First-principles data

According to DFT (PBEsol), Ca2Sn3O8 (C2/m) (at 15 GPa) has a lowest optical phonon at the zone centre (negative if imaginary) of 110.6 cm⁻¹, a mean electronic relative permittivity of 3.743 and a long-wavelength refractive index (mean over directions) of 1.935.

According to r2SCAN meta-GGA, HfO₅Te (Cc, no. 9) has a density-of-states mass of the electrons of 0.61 mₑ, a density-of-states mass of the holes of 9.53 mₑ, an electrons' least distance to the next band, among the states near their edge of 2.92 eV, an electron mass in the lightest direction of 0.54 mₑ, an electron mass in the heaviest direction of 0.73 mₑ and a distance from the electrons' edge to the other spin's of 0.00 eV.

According to r2SCAN with HSE06 band edges, a Ca-on-Ba antisite defect in double perovskite Ba₂CaO₆Te has a zero phonon line (hole capture at charge -2) of 4.33 eV, a relaxation energy (hole capture at charge -2) of 1.21 eV, a mean phonon energy (hole capture at charge -2) of 68 meV, a lower bound on the Huang Rhys factor (hole capture at charge -2) of 17.9 and an emission peak if radiative (hole capture at charge -2) of 3.11 eV.

At the HSE06 hybrid DFT level, SrZn₂P₂ (strontium zinc phosphide) (P-3m1, no. 164) shows a computed least direct gap of 1.79 eV and a computed band gap with spin-orbit coupling of 1.46 eV. When it is measured, the smallest direct gap is 1.89 eV (powder, diffuse reflectance) and the band gap is 1.7 eV (powder, diffuse reflectance).